orthorhombic Y2BaTe4 (Pnma, No. 62) / r2SCAN+rVV10 / volume per atom: 35.5 A^3/atom; vs experiment: volume = 34.95 Å³/atom (diffraction)
Tm3Cu4Si4 (Immm) / r²SCAN / imaginary part of the dielectric constant due to interband transitions at 0.5 eV: 39 / imaginary part of the dielectric constant due to interband transitions at 0.75 eV: 19 / imaginary part of the dielectric constant due to interband transitions at 1 eV: 16 / imaginary part of the dielectric constant due to interband transitions at 1.25 eV: 15 / imaginary part of the dielectric constant due to interband transitions at 1.5 eV: 15 / imaginary part of the dielectric constant due to interband transitions at 2 eV: 20
hexagonal Ir3Zr7 (P63mc, No. 186) / r²SCAN / imaginary part of the dielectric constant due to interband transitions at 3 eV: 16 / imaginary part of the dielectric constant due to interband transitions at 5 eV: 10
tetragonal SnHgSe2 (P4/mmm, No. 123) / SevenNet-l3i5 (machine-learned potential) / elastic stiffness constant C44: 15.44 GPa / ν (Hill average): 0.318 / polycrystalline P-wave velocity: 3.202 km/s / S-wave velocity of the polycrystalline material: 1.655 km/s / θD^el: 185.8 K
monoclinic VFe2Br8 (C2/m, No. 12) / r2SCAN+U+rVV10 / E_above_hull: 73 meV per atom / density: 4.11 g/cm^3
CuSeO3·2H2O (P212121) / r2SCAN+U / E_above_hull: 0.0 meV per atom / density: 3.37 g/cm^3; vs experiment: density = 3.31 g/cm³ (orthorhombic, 298 K)
hexagonal MoVS4 (P-6m2, No. 187) / r2SCAN+rVV10 / C11: 208 GPa / C12: 59.4 GPa / C13: 10.3 GPa / C33: 46.1 GPa / C44: 12.4 GPa
Cs3Pr2TbTe6 (C2/m) / r2SCAN+rVV10 / a-axis hole effective mass: 0.40 m₀ / hole effective mass along the b axis: 0.40 m₀ / hole effective mass perpendicular to the ab plane: 2.5 m₀
monoclinic Ga2Se2S (Cc, No. 9), evaluated at temperature T = 300 K / r²SCAN / median phonon MFP for thermal transport: 78 nm / median group velocity of heat-carrying phonons: 2.0 km/s / median phonon scattering time for heat-carrying modes: 35 ps
hexagonal Ga3Pd2NiMg3 (P-62m, No. 189) / r²SCAN / shear elastic modulus: 38.6 GPa / Young's modulus (Y): 102 GPa / transverse contraction ratio: 0.33 / density: 6.53 g/cm^3 / B: 94.2 GPa / universal elastic anisotropy index: 1.0
triclinic C10H10N4O8U (P-1, No. 2) / r2SCAN+rVV10 / calculated min. direct gap (incl. SOC): 2.15 eV
rhombohedral BiLaSr2O6 (R-3, No. 148) / r²SCAN / EFG tensor eigenvalue Vzz for O: 8.08 ×10²¹ V/m² / asymmetry parameter η of the O EFG tensor: 0.29 / magnitude of e²qQ/h at the O site: 5.00 MHz / highest zero-field quadrupole resonance frequency of the O nuclei: 1.48 MHz
hexagonal tripotassium arsenide(10-10) surface (P63/mmc, No. 194), half a layer of K termination above K2As, from the bulk band edges / r2SCAN+rVV10 / surface ionization energy: 2.18 eV
LuCuAs2 (P4/nmm) / r²SCAN / average interband ε₂ between 800 and 2500 nm: 16
orthorhombic Mn3Sb (Cmcm, No. 63) / r²SCAN / ΔEf: -0.13 eV atom⁻¹
orthorhombic Ca2PF (Pmmn, No. 59), evaluated at temperature T = 600 K / r²SCAN / κL ∥ a (within one 100 nm grain): 2.8 W/m-K / grain-interior phonon thermal conductivity parallel to b at 100 nm grain size: 3.2 W/m-K / intragranular κ_lat along the c axis (grain size 100 nm): 2.2 W/m-K